First-principles data

- K4ZnAs2 (space group R-3m): PET-OMAD-S (machine-learned potential) orientation-averaged linear thermal expansion coefficient αL(300 K) 29.38 ppm/°C, in-plane (⊥ c) coefficient of linear thermal expansion at room temperature 40.70 ppm/°C, linear thermal expansivity along c at room temperature 6.717 ppm/°C, mode-averaged Grüneisen parameter at room temperature 1.197, Cp at room temperature 175.21 J/(mol K), entropy at 298.15 K 322.35 J/(mol K)
- AlN, 5 GPa: PBEsol entropy at 298.15 K 20.36 J/(mol K) [measured: AlN (P63mc) at ambient pressure: standard entropy = 20.2 J/(mol K) (298.15 K, evaluated compilation)]
- antifluorite Li2S (space group Fm-3m): PBE lowest optical-branch frequency at the BZ center (negative for an imaginary mode) 319.2 cm⁻¹, orientation-averaged linear thermal expansion coefficient αL(300 K) 23.55 ppm/°C, mode-averaged Grüneisen parameter at room temperature 1.274, Cp at room temperature 64.80 J/(mol K), entropy at 298.15 K 60.87 J/(mol K) [measured: standard entropy = 61 J/(mol K) (298 K)]
- defect chalcopyrite CdAl2Se4: PBEsol orientation-averaged linear thermal expansion coefficient αL(300 K) 8.217 ppm/°C, mode-averaged Grüneisen parameter at room temperature 0.599, Cp at room temperature 161.21 J/(mol K), entropy at 298.15 K 243.53 J/(mol K)